DFT results

Q: What does r2SCAN+rVV10 give for glassy germanium-antimony-tellurium (17 at.% Ge, 11 at.% Sb and 72 at.% Te) (remark: a learned potential made the glass)?
A: The ρ is 5.55 g cm⁻³.

Q: What does r2SCAN+rVV10 give for TaP2Se6 [No. 146]?
A: The ρλ product along the least favorable axis is 729 ×10⁻¹⁶ Ω m².

Task: estimate the PET-MAD, harmonic, on a structure that the potential relaxed and DFT didn't result for Ba2MoN2 [No. 12].
Answer: lowest zone-center optical phonon frequency (MLIP, imaginary shown as negative) 37 1/cm, ML-potential frequency of the top Gamma-point phonon excluding the LO shift 818 1/cm, MLIP-predicted frequency of the softest cell-doubling mode (negative for an unstable mode) -9 1/cm, wavenumber of the largest imaginary mode from a machine-learned force field (written as negative, 0 if absent) -9 1/cm and highest phonon frequency from a machine-learned interatomic potential 834 1/cm

Task: estimate the HSE06 result for Ga7N2P2As3 [No. 160] (biaxial ε∥ = +1.5%, (0001) plane).
Answer: strain energy per atom 4.873 meV per atom and average of the two in-plane principal stresses (tension taken as positive) 2.709 GPa

Q: What does PBEsol give for BeMg2SeTe2 [No. 44] (biaxial ε∥ = +2.4%, (010) plane)?
A: The median energy of optical transitions is 5.025 eV, the strain energy per atom is 7.249 meV per atom and the average of the two in-plane principal stresses (tension taken as positive) is 1.809 GPa.

Task: estimate the LDA result for L12 TiCo3 (remark: doubtful).
Answer: cell volume per atom 10.6 Å³ per atom
As measured, it has a volume of 11.38 Å³/atom (diffraction).

Q: What does HSE06 give for TlCdCo2Cl8 [No. 2]?
A: The calculated minimum direct energy gap is 0.29 eV and the calculated E_gap with SO coupling is 0.29 eV.

Task: estimate the r²SCAN result for LaPd4CuIn2 [No. 166].
Answer: bulk modulus K 102 GPa

Task: estimate the r2SCAN+rVV10, corrected for spin-orbit coupling result for α-K2Hg3Sn2S8.
Answer: calculated VBM–CBM gap 1.54 eV
Experimentally, it has a band gap of 2.39 eV (α, orthorhombic).

Q: What does r²SCAN give for MnAgAu2 [No. 123]?
A: The ΔEf is -0.20 eV atom⁻¹.

Q: What does r2SCAN+U give for Zn2Y (BaZnFe6O11)?
A: The 2p-projected electron count per O site in the occupied bands is 5.2 and the mean energy of the filled oxygen 2p states measured from the valence band edge is -3.10 eV.

Q: What does a learned potential, on a structure that the potential relaxed and DFT didn't give for NiPd6Se4 [No. 18]?
A: The volume of the MLFF-optimized structure without DFT optimization is 16.54 Å³ per atom, the ΔEf with both energy and relaxation from an ML potential instead of DFT is -0.282 eV atom⁻¹ and the MLIP energy above competing phases (MLIP-relaxed structure, no DFT relaxation) is 35 meV per atom.

Task: estimate the r²SCAN result for Sc2MgRh4Zn [R-3m].
Answer: elastic constant C11 245 GPa, elastic constant C12 110 GPa, elastic constant C13 104 GPa, elastic constant C33 248 GPa, elastic constant C44 63.9 GPa and elastic constant C14 -6.0 GPa

Q: What does rev-vdW-DF2 give for CdClI [No. 12]?
A: The electron effective mass is 0.27 m_e.

Q: What does r²SCAN give for CdHg5S4Te2 [No. 156]?
A: The min. optical phonon freq. at Γ (imag. as negative) is 12.98 1/cm.

Task: estimate the r²SCAN result for TlRhF4 [C2/c].
Answer: calculated VBM–CBM gap 1.16 eV

Q: What does r2SCAN+rVV10 give for the Cu3Au(100)/MgO(100) interface (remark: this method failed a lab check: work of separation)?
A: The work of separation is 0.873 J m⁻².

Q: What does r²SCAN give for VAs [No. 63]?
A: The maximum magnetic moment on an individual atom is 1.57 Bohr magnetons, the magnetization is 0.00 T, the Fermi-level spin polarization magnitude is 0.00 % and the min(E_non-FM) − EFM is -90 meV per magnetic atom.

Q: What does r²SCAN give for Ni5Cu2Zn2 [No. 12]?
A: The elastic constant C46 is 0.0 GPa.

Q: What does r2SCAN+rVV10 with HSE06 band edges give for the point defect Ga_Al in BaGaAlTe4 [No. 125] (Δμ at the growth limit of lowest defect ΔHf)?
A: The defect formation energy with EF halfway between the VBM and CBM is 0.00 eV.

Q: What does r²SCAN give for Hf2In5 [No. 127]?
A: The ρ (I ∥ a) at room temperature is 66 μΩ·cm and the c-axis resistivity at room temperature is 15 μΩ·cm.

Task: estimate the r2SCAN+U result for PuTa2O7 [C2/m].
Answer: ΔEf -3.33 eV atom⁻¹

Task: estimate the r2SCAN+U result for Sr3Co2IrO9 [C2].
Answer: Bader partial charge averaged over Sr sites 1.65 e, Bader partial charge averaged over Co sites 1.73 e, Bader partial charge averaged over Ir sites 2.24 e and Bader partial charge averaged over O sites -1.18 e

Q: What does r2SCAN with HSE06 band edges give for the point defect Ti_i in Ga4TiO8 [No. 12] (Δμ at the growth limit of lowest defect ΔHf) (remark: further charges may be stable)?
A: The formation energy in the +3 charge state with the Fermi level at the valence band maximum is -7.66 eV.

Q: What does rev-vdW-DF2 give for a two-dimensional structure of WMo2Se4Te2 [No. 8] (1L) (remark: doubtful)?
A: The electron effective mass is 0.60 m_e.

Q: What does r²SCAN give for Na3PbCe2S6 [C2/m]?
A: The atomization energy per atom is 4.35 eV atom⁻¹, the mass density is 4.23 g cm⁻³ and the formation enthalpy with spin-orbit coupling is -1.690 eV atom⁻¹.

Q: What does HSE06+D3 give for Al2SnIBr5 [P1]?
A: The mass density is 3.527 g cm⁻³, the average nearest-neighbor distance is 2.447 Å, the lattice constant a is 6.904 Å, the unit-cell parameter b is 6.953 Å, the lattice parameter c is 8.599 Å and the average nearest-neighbor distance for iodine atoms is 2.639 Å.

Task: estimate the HSE06 with r2SCAN's spin-orbit shift result for 1L-CdI2/1L-SnS2.
Answer: calculated bandgap of the bottom layer 2.46 eV and calculated bandgap of the top layer 3.12 eV

Task: estimate the r2SCAN+rVV10 result for Fm-3m PbSe(110) on Ama2 Sr2GeSe4(010), fit 2.
Answer: work of separation 0.656 J m⁻², minimum distance across the interface d_min 2.89 Å and interface dipole barrier 0.270 eV

Task: estimate the r²SCAN result for Ag2BiAsSe4 [Imma] (remark: has imaginary modes; without LO-TO splitting).
Answer: highest-frequency Γ mode without LO–TO splitting 173 1/cm

Task: estimate the r2SCAN+rVV10 result for CH4N5Cl [No. 9].
Answer: elastic constant C11 22.7 GPa, elastic constant C12 13.5 GPa, elastic constant C13 16.0 GPa, elastic constant C22 29.9 GPa, elastic constant C23 15.5 GPa and elastic constant C33 29.1 GPa

Task: estimate the r²SCAN result for Bi5Nb2O12 [C2/m].
Answer: 2p-projected electron count per O site in the occupied bands 5.0 and mean energy of the filled oxygen 2p states measured from the valence band edge -4.40 eV